Q: What does r2SCAN+rVV10 give for LiCrS2 (P-3m1, trigonal)?
A: The cell volume per atom is 15.5 Å³/atom.
Experiment gives it a volume of 15.57 Å³/atom (diffraction).

Q: What does PET-MAD-S 1.6 (machine-learned potential) give for ordered TaAs0.5P0.5 (Imm2, orthorhombic)?
A: The cell volume per atom is 16.5 Å³/atom.

Task: estimate the r2SCAN+rVV10 result for Cs3Ag3Bi2 (Cmcm, orthorhombic).
Answer: cell volume per atom 38.5 Å³/atom

Q: What does PBE+D3(BJ) give for SrAlSi (P-6m2)?
A: The cell volume per atom is 24.1 Å³/atom.

Q: What does PET-OMAD-S (machine-learned potential) give for TlBiTe2 (R-3m, rhombohedral)?
A: The cell volume per atom is 33.6 Å³/atom.

Task: estimate the r²SCAN result for Co2V3O5(OH)3 (R3, rhombohedral).
Answer: cell volume per atom 9.3 Å³/atom

Q: What does PBEsol give for WTiGe2Si2 (P4mm, tetragonal)?
A: The cell volume per atom is 14.4 Å³/atom.

Task: estimate the LDA result for ordered YSc0.5In0.5N2 (R-3m, rhombohedral).
Answer: cell volume per atom 12.7 Å³/atom